PdCrO4 (I41md) by r2SCAN meta-GGA => interband ε2 (3 eV) 7.7, interband ε2 (5 eV) 12
K4BiPu3Se8 (R-3m) by r2SCAN+rVV10 => formation energy -1.6 eV per atom
ZrNb2Sb (Cmcm) by r2SCAN meta-GGA => states at Fermi level with spin-orbit coupling 0.56 per eV per atom
CaYMg6 (Amm2) by r2SCAN meta-GGA => interband ε2 (3 eV) 7.2, interband ε2 (5 eV) 3.1
Cs2AgYCl6 (Fm-3m), at the lattice parameters of Cs2AgSbCl6 by DFT-LDA => theoretical band gap 3.5 eV
KScCr2O8 (P-3m1) by r2SCAN meta-GGA => energy above hull 0.0 meV/atom, cohesive energy 5.25 eV/atom, density 2.71 g/cm³
PtBi3 (P21/m) by r2SCAN+rVV10 => mean Bader charge (Pt) -0.91 e, mean Bader charge (Bi) 0.30 e
antiperovskite Sc3PbB, n-type conduction by r2SCAN+SOC (remark: The undoped crystal's own electrons and holes change the coefficient by 10 μV/K or more up to 10²¹ per cm³ at 300 K, up to 10²¹ at 600 K and up to 10²¹ at 900 K, and the second set's often at heavier doping and lower temperature too. Those values, of which some even have their sign reversed, hang on the overlap, and on giving electrons and holes the same relaxation time. r2SCAN can close a real gap. HSE06 gives these bands no gap) => highest power factor over relaxation time (300 K) 3.0 ×10¹⁰ W/(m K² s), highest power factor over relaxation time (600 K) 2.8 ×10¹⁰ W/(m K² s), highest power factor over relaxation time (900 K) 1.7 ×10¹⁰ W/(m K² s)
NbSn2Bi (C2/m) by r2SCAN+rVV10 => density 8.79 g/cm³, energy above competing phases 67 meV/atom, cohesive energy 4.11 eV/atom, states at Fermi level 0.50 per eV per atom
Cs2KTaTe4 (I-42m) by r2SCAN+SOC => valence split off energy 0.41 eV, valence spin splitting 0.00 meV, valence spin splitting coefficient α 0.06 eV Å, conduction spin splitting 0.00 meV, conduction spin splitting coefficient α 0.11 eV Å
Y4PdTe (Pnma) by r2SCAN meta-GGA => nearest neighbours (Y–Pd) 2.88 Å, nearest neighbours (Y–Te) 3.19 Å
Pd3Au (I4/mmm), at p = 4 GPa by EAM (force field) (remark: without LO-TO splitting) => highest zone-center phonon frequency 200 cm⁻¹
Ti2InN (P63/mmc), spin-orbit: if heavy by r2SCAN with the coupling to phonons => Sommerfeld coefficient γ in r2SCAN, with any correction for spin-orbit coupling 7.31 mJ/(mol K²)
Sc4RhPdGa2 (R-3m) by r2SCAN meta-GGA => elastic constant (C11) 171 GPa, elastic constant (C12) 82.2 GPa, elastic constant (C13) 72.7 GPa, elastic constant (C33) 183 GPa, elastic constant (C44) 33.5 GPa, elastic constant (C14) -13.0 GPa
Zn2SiO4 phase II by r2SCAN meta-GGA => highest polar longitudinal frequency 991 cm-1
K3Ba2PaSe6 (C2/m) by r2SCAN+rVV10 => band centre from the valence band top (filled shells, Pa 5f) -0.66 eV, electrons per atom (filled shells, Se 4p) 5.0, band centre from the valence band top (filled shells, Se 4p) -1.06 eV
w-BN (P63mc), ε_biax = -1% in the (11-20) plane by PET-OMat-S (machine-learned potential) => volume 6 Å³ per atom [expt.: unstrained BN (F-43m): volume 5.91 Å³/atom (diffraction)]
KNiF2Cl2 (P4/mmm), at the lattice parameters of KTiF2Cl2 by r2SCAN+SOC => density of states within about 0.2 eV of the Fermi level 0.238 states/eV per atom
Ca2B5O9Cl·H2O (Cc) by r2SCAN meta-GGA => energy above hull 0.0 meV/atom, cohesive energy 6.05 eV/atom, density 2.70 g/cm³ [expt.: density 2.676 g/cm³ (hilgardite-4M, single crystal, calculated from X-ray cell, X-ray diffraction)]
SrGeO3 (P212121) by r2SCAN meta-GGA (remark: signs depend on the cell's orientation) => piezoelectric stress coefficient (e14) -0.08 C/m², piezoelectric stress coefficient (e25) -0.03 C/m², piezoelectric stress coefficient (e36) -0.17 C/m²
Y3(SeO3)4F (P63), temperature: 300 K by r2SCAN meta-GGA => frequency below which heat is carried in 100 nm grains (50%) 41 cm-1, frequency below which heat is carried in 100 nm grains (90%) 178 cm-1
Y3CoB7 (Cmcm) by r2SCAN meta-GGA => nearest neighbours (B–B) 1.71 Å, nearest neighbours (Co–B) 2.25 Å, nearest neighbours (Y–B) 2.61 Å
La4SiPTe2 (P2/m) by r2SCAN+rVV10 => field gradient Vzz (Si) 0.42 ×10²¹ V/m², field gradient's asymmetry (Si) 0.05, field gradient Vzz (P) 0.49 ×10²¹ V/m², field gradient's asymmetry (P) 0.80
Ba2PdScO6 (Fm-3m) by r2SCAN meta-GGA (remark: metallic, and in good metals electrons carry most of the heat) => bulk over shear modulus 1.71, longitudinal sound speed 6.46 km/s, transverse sound speed 3.70 km/s, mean sound speed 4.11 km/s, Debye temperature 514 K, minimum lattice thermal conductivity 1.4 W/(m K)